1. Bi3F12Sb (Pm): HSE06 calculated bandgap energy 6.06 eV
2. BaAu2SnS4 (I222): HSE06 total magnetic moment per atom 0.00 Bohr magnetons per atom
3. ε-H2Ti (I4/mmm): PBEsol DOS within ~0.2 eV of EF 0.381 states/eV per atom
4. BLaNRe (P4/nmm): r2SCAN mass density 10.16 g/cc, cohesive energy (E_coh) 6.50 eV atom⁻¹, density of states at the Fermi energy 0.426 per eV per atom
5. BiHg2BeF7 (Pc): HSE06 low-frequency dielectric constant 11.9
6. AgCl7Ta (C2/m): r2SCAN+rVV10 mass density 3.65 g/cc, decomposition energy (negative if stable) 27 meV per atom, cohesive energy (E_coh) 3.57 eV atom⁻¹
7. PRe3S3 (R-3): r2SCAN total magnetic moment per atom 0.00 Bohr magnetons per atom
8. BaNa2S4Sn (I-42m): vdW-DF-cx calculated bandgap energy 2.47 eV; vs measured: BaNa2S4Sn (tetragonal, I-42d): band gap 3.27 eV (single crystal)
9. Tl2BiInS4 (P2/m): r2SCAN low-frequency dielectric constant 58.3
10. NaFe2O4 (P2/m): r2SCAN+U formation energy per atom -1.55 eV atom⁻¹
11. KAcPo2 (I41/amd): HSE06 calculated bandgap energy 2.05 eV
12. B4Na3Ni4O12 (R3): r2SCAN+U bulk modulus K 54 GPa
13. Al5B4Mo4Ni3 (I-4m2): r2SCAN total magnetic moment per atom 0.00 Bohr magnetons per atom
14. CrLiRu2 (Fm-3m): r2SCAN softest optical mode frequency at q = 0 (negative if unstable) 110.5 cm-1
15. CoNi3 (P63/mmc): PBE largest local moment 1.83 Bohr magnetons, μ0M 1.00 T, absolute value of the spin polarization at EF 82 %, energy by which FM order is favored over the best competing order 47 meV per magnetic atom; vs measured: Co0.25Ni0.75 (alloy, Fm-3m): saturation moment per atom 0.89 μB; CoNi3 (alloy, Fm-3m): ordered moment 1.9 μB (for Co, neutron diffuse scattering)
16. CsCl-type CaPd (Pm-3m): optB88-vdW DOS within ~0.2 eV of EF 0.394 states/eV per atom
17. Li2CaMgCl6 (C2/m): r2SCAN mass density 2.16 g/cc, decomposition energy (negative if stable) 17 meV per atom, cohesive energy (E_coh) 3.76 eV atom⁻¹
18. GeSSe (P3m1): LDA softest optical mode frequency at q = 0 (negative if unstable) 144.3 cm-1
19. NH4Na2I3 (I-42m): r2SCAN+rVV10 calculated minimum vertical gap between the valence and conduction bands 4.11 eV
20. CrCuO4 (I-4): r2SCAN volume 14.1 Å³ per atom
21. GeNbSb (P4/nmm), wavelength: 633, thickness: 10: r2SCAN, for the best-conducting or the mean polarisation lowest plasmon energy (best-conducting or mean polarization) 18.74 eV
22. tetragonal InLiO2, ε_biax = -1% in the (001) plane: PBEsol electron effective mass 0.28 mₑ
23. Ag2BGaS4 (I-4): HSE06 calculated minimum vertical gap between the valence and conduction bands 2.95 eV
24. Cu3O4Rb (P4/mmm): HSE06 calculated minimum vertical gap between the valence and conduction bands 2.92 eV